Computed values

Compound, Space group, Case, experimental value, Theory, Remark, Result
K₃Ca₂OsO₆, C2/m, -, -, r2SCAN shifted to the HSE06 gap, -, n_∞ 1.92; high-frequency dielectric constant ε_∞ 3.68; index of refraction n for 589 nm light 1.98; long-wavelength birefringence 0.054; birefringence at 589 nm 0.066; Abbe number V_d 17
Ca3Mg4Rh4, Immm, -, -, r²SCAN, -, CIELAB lightness L* 78; colour parameter a* 2; b* coordinate in CIELAB colour space 0.00; chroma C* 2
Fm-3m RbCl(100) on Cmcm InBr(010), -, -, -, r2SCAN+rVV10, -, work of interfacial separation 0.235 J m-2; shortest distance across the interface 3.40 Å; interface dipole barrier -0.487 eV
K₂LiTbCl₆, P2₁/c, -, -, r2SCAN+rVV10, 4f levels left out, energy above the hull (EAH) 25 meV per atom; crystallographic density D_x 2.94 g/cm^3
BiInTe₃, P2₁/m, "sheet, 2 layers thick", -, r2SCAN-L, -, computed E_gap 0.61 eV
HgGa2Se2, R-3m, -, -, HSE06 with spin–orbit coupling, -, "S (undoped, τ ∝ 1/DOS, 900 K) -342 uV/K"
Sc₄Bi₃Sb, P2/c, -, -, r2SCAN+rVV10, -, mean atoms-in-molecules (AIM) charge on Sc 1.56 e; mean atoms-in-molecules (AIM) charge on Bi -1.53 e; mean atoms-in-molecules (AIM) charge on Sb -1.65 e
alpha-alumina, R3̄c, magnesium–carbon complex (MgAl–CAl), -, r²SCAN, C_Al–Mg_Al(-5) has rearranged away from the named sites; the host may rearrange around C_Al–Mg_Al(-5); some electrons of C_Al–Mg_Al(-5) may be the host's own; C_Al–Mg_Al(-5) may not be converged; C_Al–Mg_Al(-6) can rearrange into a lower defect; C_Al–Mg_Al(-6) has rearranged away from the named sites; the host may rearrange around C_Al–Mg_Al(-6); some electrons of C_Al–Mg_Al(-6) may be the host's own; C_Al–Mg_Al(-6) may not be converged, (5-/6-) CTL above the VBM 7.20 eV
Fr₂NiCl₆, Fm3̄m, "neutral copper interstitial (Cuᵢ), 36-atom host supercell", -, r2SCAN+rVV10, doubtful, total magnetic moment per cell 1 Bohr magnetons; maximum local spin moment 0.892 Bohr magnetons
PdPtZn₂O₄, R3̄m, "superlattice, 2/2 stacking", -, PBEsol, -, E_f -0.82 eV atom⁻¹
BiSc₃(BO₃)₄, R32, -, -, r²SCAN, has imaginary modes, most negative phonon frequency -63 cm-1; max. phonon frequency 1402 cm-1; highest LO phonon frequency at Γ 1402 cm-1
Y2Ni3CuGa4, P-4m2, -, -, r²SCAN, -, n(Ga 4s) per atom summed over filled states 1.2; barycentre of the filled part of the Ga 4s band referenced to the Fermi energy -6.79 eV; n(Ga 4p) per atom summed over filled states 2.5; barycentre of the filled part of the Ga 4p band referenced to the Fermi energy -2.89 eV
MgPt₇Sb₂, I4/mmm, -, -, r²SCAN, -, unscreened intraband plasma energy 5.52 eV; minimum Drude plasma frequency over polarization directions 5.36 eV; lowest plasmon energy 19.75 eV; plasmonic quality factor −ε_1/ε_2 at 633 nm 0.32; opaque-surface solar absorptance α_sol 35 %; visible light transmittance of a 10 nm film 19 %
Y4RhZn3, P4/mmm, -, -, r²SCAN, -, rigidity modulus 36.5 GPa; modulus of elasticity 94.1 GPa; lateral contraction ratio ν 0.29; crystallographic density D_x 6.20 g/cm^3; bulk modulus (K) 74.6 GPa; elastic anisotropy index Aᵁ 0.22
C₁₂H₁₈Br₄, Cc, -, -, r2SCAN+rVV10, -, n(C 2p) per atom summed over filled states 3.2; n(H 1s) per atom summed over filled states 0.7; centroid of the occupied H 1s PDOS (E_VBM = 0) -4.87 eV; n(Br 4p) per atom summed over filled states 5.2; centroid of the occupied Br 4p PDOS (E_VBM = 0) -1.50 eV
La₂SnAs₄, P4̄m2, -, -, r2SCAN+rVV10, -, volume-normalised absorption cross-section of a small spherical particle in water over 400–700 nm 16 μm²/μm³; volume-normalised absorption cross-section of a small spherical particle in water over 700–1350 nm 6.6 μm²/μm³
K₃MoO₃(PO₄), C2/m, -, -, HSE06, -, high-frequency dielectric constant ε_∞ 2.63; RI 1.62; birefringence Δn 0.035; sub-gap reflectivity R 0.056; α_e 15.5 Å³ per formula unit
BaSb₃, C2/m, -, -, r2SCAN+rVV10, -, partial DOS of Ba 5d states at E_F per eV and Ba atom 0.073; partial DOS of Sb 5s states at E_F per eV and Sb atom 0.012; partial DOS of Sb 5p states at E_F per eV and Sb atom 0.12
BiWO₂, R3̄m, -, -, r2SCAN+U, -, principal EFG component V_zz at the O site 0.74 ×10²¹ V/m²; O-site field-gradient asymmetry parameter 0.57; abs(C_Q) for O 0.455 MHz; highest O NQR frequency 0.129 MHz
BaSr2In2, P4/mbm, -, -, r²SCAN, -, R at λ = 450 nm 50 %; R at λ = 550 nm 63 %; R at λ = 633 nm 70 %; R at λ = 650 nm 70 %
3R-MoSe2, R3m, "+1.5% uniaxial strain along [1-100], other dimensions held", "MoSe2 (3-layer polytype, R3m): optical gap 1.4 eV (nanostructure, 2 layers, 4 K, photoluminescence)", HSE06+D3, -, computed E_gap 1.44 eV
ZnC, P3̄m1, -, -, r2SCAN+rVV10, -, compression modulus 90 GPa
Cd₃MnTe₄, I4̄2m, "temperature: 300, mass of: Mn, mass: 112.4", -, "Boltzmann equation in r2SCAN, with Mn's mass set to 112.4", without scattering by spins, "κ_L along b at 300 K (r2SCAN, phonon BTE, modified mass for one element) 5.37 W m-1 K-1; c-axis lattice thermal conductivity at 300 K from the Boltzmann transport equation in r2SCAN with the atomic mass of one element altered 5.15 W m-1 K-1"
Fe₂CrO₅, C2/c, -, -, r2SCAN+U, -, energy separation to the next valence band of the same spin 0.00 eV